r2SCAN meta-GGA run on monoclinic NOP (Cc) finished: G = 57.8 GPa, Young's modulus (Y) = 130 GPa, lateral contraction ratio ν = 0.13, ρ_calc = 2.69 g/cm^3, bulk modulus under hydrostatic loading = 54.3 GPa, A^U = 0.80; vs experiment: NOP (alloy, I-42d): bulk modulus = 71 GPa (X-ray diffraction in a diamond anvil cell to 48 GPa)
r²SCAN+rVV10 run on HfO₂(010) (Pbca)/tetragonal MoO₂(100) interface, which rearranged (remark: an idealized interface; this method failed its lab check) finished: reciprocal of the relaxed-ion interface capacitance per unit area = 1.0 m²/F, interface contribution to EOT (relaxed ions) = 0.3 angstrom
r²SCAN+U run on monoclinic CoO₆SbSr₂ (P2₁/c) finished: b-axis hole effective mass = 0.57 m0, effective hole mass along a direction 3° from the a axis = 1.3 m0, hole eff. mass (3° from ab-plane normal) = 14 m0
MACE-MPA-0 (machine-learned potential) run on cubic LiLuPdSn (F4̄3m) finished: lowest zone-center optical phonon frequency (negative if imaginary) = 120.0 cm⁻¹
r2SCAN meta-GGA run on orthorhombic PtV₁₁ (Immm) finished: formation enthalpy = -0.2 eV/atom
r2SCAN meta-GGA run on rhombohedral Ag₂GaInSc₄ (R3̄m) finished: volume-normalized absorption cross section of a small nanosphere in water (400–700 nm) = 19 μm²/μm³, volume-normalized absorption cross section of a small nanosphere in water (700–1350 nm) = 7.4 μm²/μm³
r2SCAN meta-GGA run on rhombohedral Ca₃O₆Ta (R3̄) finished: magnetic moment per atom = 0.1 Bohr magnetons per atom
r²SCAN+U run on HfW4O12 (I4/mmm) finished: ρ_calc = 8.52 g/cm^3, E_hull (compound itself excluded from the hull) = 119 meV/atom
r2SCAN meta-GGA run on monoclinic HfSe₂ (P2₁/c) finished: formation enthalpy = -1.4 eV/atom
DFT (PBEsol) run on tetragonal MgPt₈ (I4/mmm), Ag substituting for Pt (Ag_Pt) (next to 1 Mg and 11 Pt), 1/24 substitution finished: N(E) within ~0.4 eV of EF = 1.006 states/eV per atom
HSE06 hybrid DFT run on rhombohedral Al₃B₄O₁₂Y (R32), pressurized to 16 GPa finished: theoretical E_gap = 7.6 eV; vs experiment: Al3B4O12Y (R32) at ambient pressure: optical gap = 7.29 eV (vacuum-ultraviolet transmission cutoff)
r2SCAN meta-GGA run on non-crystalline B₂O₃–MgO–SiO₂ (39.9 mol% B₂O₃, 43.4 mol% MgO, 16.8 mol% SiO₂) (remark: a learned potential made the glass) finished: zero-frequency dielectric constant = 5.635